Computed values

Crystal	Space group	System	Theory	Remark	Result	observed
B3 BeSe	-	12 GPa	PET-OMat-S (machine-learned potential)	-	lattice thermal conductivity (κ$_{xx}$ + κ$_{yy}$ + κ$_{zz}$)/3 at 300 K 139.6 W m⁻¹ K⁻¹; average κ$_L$ at 300 K (isotopically pure) 255.7 W m⁻¹ K⁻¹	-
trigonal BeZn$_2$S$_2$Se	P3m1	-	DFT (PBEsol)	doubtful	lattice thermal conductivity (κ$_{xx}$ + κ$_{yy}$ + κ$_{zz}$)/3 at 300 K 11.74 W m⁻¹ K⁻¹; in-plane (⊥ c) lattice thermal conductivity at 300 K 12.81 W m⁻¹ K⁻¹; lattice thermal conductivity parallel to c (300 K) 9.598 W m⁻¹ K⁻¹; average κ$_L$ at 300 K (isotopically pure) 12.21 W m⁻¹ K⁻¹	-
GaP (gallium phosphide)	-	1.5 GPa	DFT (PBEsol)	-	lattice thermal conductivity (κ$_{xx}$ + κ$_{yy}$ + κ$_{zz}$)/3 at 300 K 111.2 W m⁻¹ K⁻¹; average κ$_L$ at 300 K (isotopically pure) 125.8 W m⁻¹ K⁻¹	GaP (F-43m) at ambient pressure: thermal conductivity 100 W/(m K) (300 K)
antifluorite Li$_2$Se	-	uniaxial strain ∥ [111]: -1%	PET-MAD-S 1.6 (machine-learned potential)	-	lattice thermal conductivity (κ$_{xx}$ + κ$_{yy}$ + κ$_{zz}$)/3 at 300 K 12.01 W m⁻¹ K⁻¹; in-plane (⊥ c) lattice thermal conductivity at 300 K 11.93 W m⁻¹ K⁻¹; lattice thermal conductivity parallel to c (300 K) 12.17 W m⁻¹ K⁻¹; average κ$_L$ at 300 K (isotopically pure) 13.16 W m⁻¹ K⁻¹	-